Q: What conventional cell volume has been measured for Nd2O3 (P-3m1, Z = 1, powder X-ray diffraction)?
A: 75.57 Å³, or 15.11 Å³ per atom.

Q: What conventional cell volume has been measured for NiNb2O6 (columbite, orthorhombic, Pbcn, 36 atoms per cell, 300 K, Pbcn setting, powder XRD)?
A: 399.5 Å³, or 11.10 Å³ per atom.

Q: What conventional cell volume has been measured for SrZn2Ge2 (I4/mmm, Z = 2)?
A: 202.6 Å³, or 20.26 Å³ per atom.

Task: give the experimental result for FeH12C2N2Cl4 (Pccn, 84 atoms per cell, 140 K, diffraction).
Answer: conventional cell volume 975.8 Å³, or 11.62 Å³ per atom

Task: give the experimental result for FeS (P4/nmm, 4 atoms per cell, 298 K, diffraction).
Answer: conventional cell volume 68.14 Å³, or 17.03 Å³ per atom

Task: give the experimental result for CuInTe2 (I-42d, Z = 4).
Answer: conventional cell volume 471.9 Å³, or 29.49 Å³ per atom

Q: What conventional cell volume has been measured for SrS (rock salt, Fm-3m, Z = 4)?
A: 217.1 Å³, or 27.14 Å³ per atom.

Task: give the experimental result for Sc3In (P63/mmc, 8 atoms per cell, diffraction).
Answer: conventional cell volume 185.1 Å³, or 23.13 Å³ per atom